Calculated properties

1. RhNi2Zr2 [P4/mbm]: DFT-r2SCAN energy above hull 67 meV/atom, cohesive energy 5.77 eV/atom, states at Fermi level 0.83 per eV per atom, unenhanced Sommerfeld coefficient 9.85 mJ/(mol K²), density 8.60 g/cm³
2. palladseite (Pd17Se15): DFT-r2SCAN vibrational entropy (50 K) 154 J/(mol K), vibrational entropy (100 K) 438 J/(mol K), vibrational entropy (200 K) 886 J/(mol K), vibrational entropy (298 K) 1181 J/(mol K), vibrational entropy (600 K) 1725 J/(mol K), vibrational entropy (1000 K) 2131 J/(mol K)
3. MgMnVP2O8F2 [P-1]: r²SCAN+U vibrational entropy (50 K) 14 J/(mol K), vibrational entropy (100 K) 56 J/(mol K), vibrational entropy (200 K) 158 J/(mol K), vibrational entropy (298 K) 248 J/(mol K), vibrational entropy (600 K) 454 J/(mol K), vibrational entropy (1000 K) 632 J/(mol K)
4. AgPt2V [P4/mmm]: PBEsol+DMFT electronic heat capacity coefficient γ 8.296 mJ/(mol K²)
5. AlZn3Ni4 [I4/mmm], at 5 GPa: PBEsol+DMFT electronic heat capacity coefficient γ 7.600 mJ/(mol K²)
6. RuMnBaP2 [I-4m2]: PBEsol+DMFT electronic heat capacity coefficient γ 24.105 mJ/(mol K²)
7. Sn4IrMg [I4/mcm]: DFT-r2SCAN energy above hull 88 meV/atom, cohesive energy 3.79 eV/atom, states at Fermi level 0.45 per eV per atom, unenhanced Sommerfeld coefficient 6.42 mJ/(mol K²), density 8.56 g/cm³, formation energy with spin-orbit coupling -0.134 eV/atom
8. zinc-blende Si0.5Ge0.5 [F-43m], at 1.5 GPa: DFT-PBEsol mean linear thermal expansion coefficient at 300 K 3.513 10⁻⁶/K, mean Grüneisen parameter at 300 K 0.543, heat capacity at constant pressure at 300 K 21.46 J/(mol K), entropy at 298.15 K 25.42 J/(mol K)
9. Nb12InGa3 [Pmmm]: DFT-r2SCAN energy above hull 45 meV/atom, cohesive energy 5.69 eV/atom, states at Fermi level 1.37 per eV per atom, unenhanced Sommerfeld coefficient 51.5 mJ/(mol K²), density 8.50 g/cm³
10. pyrochlore gadolinium hafnate (Gd2Hf2O7): harmonic phonons in HSE06 (as a correction to r²SCAN's, with PBEsol's Born charges) vibrational entropy at 298 K by HSE06 264 J/(mol K), harmonic heat capacity at 298 K by HSE06 219 J/(mol K), ratio of the lowest phonon gap's upper edge to its lower (1 if there is no gap) by HSE06 1.1, highest phonon at Γ without the LO shift by HSE06 795 cm⁻¹, most imaginary phonon (negative, or 0 if there is none) by HSE06 0 cm⁻¹, lowest optical phonon at Γ (negative if imaginary) by HSE06 25 cm⁻¹ [measured: heat capacity = 224.2 J/(mol K) (298.15 K, adiabatic calorimetry), highest zone-centre phonon = 767 cm⁻¹ (powder, Raman)]
11. (110) Fe2Sc3Mg surface [P4/mmm], 6.6 Å film: PBEsol+DMFT electronic heat capacity coefficient γ 79.26 mJ/(mol K²)
12. InZnPdBa [R3m]: DFT-r2SCAN energy above hull 77 meV/atom, cohesive energy 3.03 eV/atom, states at Fermi level 0.37 per eV per atom, unenhanced Sommerfeld coefficient 3.48 mJ/(mol K²), density 6.55 g/cm³
13. VSnS2Se2 [P-3m1], -2% biaxial strain in the (0001) plane: PBEsol+DMFT electronic heat capacity coefficient γ 21.162 mJ/(mol K²)
14. TmOs2 [P63/mmc]: DFT-r2SCAN (remark: 4f levels left out) energy above hull 0.0 meV/atom, states at Fermi level 0.99 per eV per atom, unenhanced Sommerfeld coefficient 7.02 mJ/(mol K²), density 17.45 g/cm³, formation energy with spin-orbit coupling -0.474 eV/atom
15. Cr3Mo2W [Cmmm]: DFT-r2SCAN energy above hull 171 meV/atom, cohesive energy 4.78 eV/atom, states at Fermi level 0.46 per eV per atom, unenhanced Sommerfeld coefficient 6.48 mJ/(mol K²), density 10.79 g/cm³, formation energy with spin-orbit coupling 0.170 eV/atom
16. Ni2ErB2 [C2/c]: DFT-r2SCAN energy above hull 0.0 meV/atom, states at Fermi level 0.45 per eV per atom, unenhanced Sommerfeld coefficient 5.30 mJ/(mol K²), density 8.65 g/cm³
17. AgCuCa4N2 [Amm2]: DFT-r2SCAN energy above hull 61 meV/atom, cohesive energy 3.71 eV/atom, states at Fermi level 0.11 per eV per atom, unenhanced Sommerfeld coefficient 2.08 mJ/(mol K²), density 3.80 g/cm³
18. La3SiN [P4/mbm]: r²SCAN+rVV10 energy above hull 24 meV/atom, cohesive energy 5.45 eV/atom, states at Fermi level 0.64 per eV per atom, unenhanced Sommerfeld coefficient 7.50 mJ/(mol K²), density 6.12 g/cm³
19. chalcopyrite SnMgP2: DFT-r2SCAN lowest optical phonon at the zone centre (negative if imaginary) 90.74 cm⁻¹, mean linear thermal expansion coefficient at 300 K 4.056 10⁻⁶/K, mean Grüneisen parameter at 300 K 0.525, heat capacity at constant pressure at 300 K 88.48 J/(mol K), entropy at 298.15 K 111.20 J/(mol K)
20. NbSe2 [R-3m]: PBEsol+DMFT electronic heat capacity coefficient γ 5.241 mJ/(mol K²) [measured: NbSe2 (2H, P63/mmc): Sommerfeld coefficient = 18.51 mJ/(mol K²)]
21. Ca3MgZn [Pm-3m]: DFT-r2SCAN energy above hull 78 meV/atom, cohesive energy 1.95 eV/atom, states at Fermi level 0.86 per eV per atom, unenhanced Sommerfeld coefficient 10.10 mJ/(mol K²), density 2.27 g/cm³
22. RhMnP [P-62m]: DFT-r2SCAN energy above hull 7 meV/atom, cohesive energy 4.76 eV/atom, states at Fermi level 0.27 per eV per atom, unenhanced Sommerfeld coefficient 1.92 mJ/(mol K²), density 7.78 g/cm³
23. Ni4Sb3Te5 [R3]: DFT-r2SCAN energy above hull 65 meV/atom, cohesive energy 3.31 eV/atom, states at Fermi level 0.51 per eV per atom, unenhanced Sommerfeld coefficient 14.5 mJ/(mol K²), density 8.03 g/cm³, formation energy with spin-orbit coupling -0.175 eV/atom
24. kagome Bi5Ti3Cs: r²SCAN+rVV10 energy above hull 0.0 meV/atom, cohesive energy 3.53 eV/atom, states at Fermi level 0.51 per eV per atom, unenhanced Sommerfeld coefficient 10.89 mJ/(mol K²), density 8.07 g/cm³, formation energy with spin-orbit coupling -0.376 eV/atom